First-principles data

[r2SCAN+U ΔSCF, scaled to measurement] Cs2NaGdHF5 (Amm2): estimated E_abs (Ce³⁺, lowest 4f→5d) = 2.60 eV
[r2SCAN+U ΔSCF, scaled to measurement] Na2Ba5Mg3H18 (R-3): estimated E_abs (Ce³⁺, lowest 4f→5d) = 2.34 eV
[PBEsol ΔSCF, scaled to measurement] KGdI4 (P-1): estimated E_abs (Ce³⁺, lowest 4f→5d) = 3.37 eV
[PBEsol ΔSCF, scaled to measurement] Gd8Lu4Al17Si3O45N3 (P1), site: Gd1: estimated E_abs (Ce³⁺, lowest 4f→5d) = 2.08 eV